Calculated properties

Within r²SCAN+rVV10, Cs3Pt2Ge2Cl (Cmcm) is found to have a DOS at EF of 0.19 per eV per atom.

BaMg2As2 (C2/m) was studied in HSE06@PBE, where its calculated band gap Eg equals 1.68 eV.

Within perturbation theory (r²SCAN), Li2MgSiS4 (Pmn21) is found to have an ε∞ (AMSET input) of 3.9.

Na2PbO3 (C2/m) was studied in r²SCAN, with polar phonons by Feynman's polaron, where its effective mass of the large electron polaron equals 0.433 m₀.

Within DFT (r2SCAN), CsLi2TlCl4 (I422) is found to have a calculated Eg^dir of 4.61 eV.

Within DFT (r2SCAN), NaBaPO4 (P3m1) is found to have a net spin moment of 0.00 μB/atom.

rock-salt SrSe (Fm-3m) was studied in PBE0, where its calculated band gap Eg equals 4.13 eV. When SrSe (Fm-3m) is measured, the optical gap is 3.73 eV (NaCl type, 300 K, absorption edge).

TaNb2C3 (P63/mmc) was studied in DFT-PBEsol, where its volume equals 11.0 Å^3/atom.

MnCo2Ge2 (I4/mmm) was studied in DFT-PBE, where its site magnetic moment (max.) equals 3.94 Bohr magnetons, its net magnetization equals 0.64 T, its absolute value of the spin polarization at EF equals 11 % and its ferromagnetic stabilization energy relative to the lowest competing magnetic order equals 30 meV per magnetic atom.

Within hybrid DFT (HSE06), NaCaP (P4/nmm) is found to have a calculated Eg^dir of 2.10 eV.

Within r²SCAN+rVV10, BaBe(OH)4 (I4cm) is found to have a volume of 9.8 Å^3/atom.

Within r²SCAN+rVV10, AgBr9 (C2) is found to have a net spin moment of 0.00 μB/atom.

Within DFT (r2SCAN), rock-salt ScAs (Fm-3m) (biaxially strained by -1% in the (001) plane) is found to have a resistivity ρ at 300 K of 16.1 μΩ·cm. As measured, unstrained ScAs (Fm-3m) has a resistivity of 219 μΩ cm (powder, 300 K, four-lead).

LiBa2CuAs2 (P-6m2) was studied in DFT (r2SCAN), where its calculated band gap Eg equals 0.56 eV.

Rb6TeSe2 (Immm) was studied in DFT-PBEsol, where its electron effective mass equals 0.30 m₀.

Within B3LYP, w-BN is found to have a calculated minimum direct energy gap of 10.46 eV. Experiment gives BN (hexagonal layered, P63/mmc) a smallest direct gap of 6.36 eV (film, 300 K, photocurrent excitation spectroscopy).